K2BaMgBi2 in Pmc21 was studied in r²SCAN+rVV10, where its density equals 4.90 g/cm³ and its cohesive energy equals 2.60 eV/atom. Within DFT (PBE), tetragonal TaAl₂ in #139 is found to have a density of states within about 0.2 eV of the Fermi level of 0.640 states/eV per atom and a mean Fermi velocity of 5.125 10⁵ m/s. Within anisotropic Eliashberg theory in PBEsol, tetragonal ZrCd in #123 is found to have a superconducting temperature by anisotropic Eliashberg theory of 0.0 K. rhombohedral Y₃SeI₂ in #166 was studied in r²SCAN+rVV10, for the best-conducting or the mean polarisation, where its energy of the lowest plasmon for the best-conducting or the mean polarisation equals 16.56 eV. Measurements on unstrained Ca3NSb (Pm-3m) find a volume of 22.87 Å³/atom (diffraction). antiperovskite Ca₃NSb (-3% equibiaxial strain in (111)) was studied in PET-OMAD-S (machine-learned potential), where its volume equals 21.1 Å³/atom. Within r2SCAN meta-GGA, HgInO2 in P63/mmc is found to have a density of states within about 0.2 eV of the Fermi level of 0.345 states/eV per atom. Within DFT (PBEsol), a neutral O vacancy (next to 1 Mg and 3 Zn) in MgZnO2 in P3m1 (under -4.5% of biaxial strain in the (0001) plane, 36-atom cell) is found to have a mean outward shift of the defect site's first shell of neighbours of -0.177 Å and a largest shift of a host atom of 0.265 Å. tetragonal UOTe (uranium oxide telluride) in #129 was studied in r²SCAN+rVV10, where its shear modulus equals 55 GPa and its Young's modulus equals 137 GPa.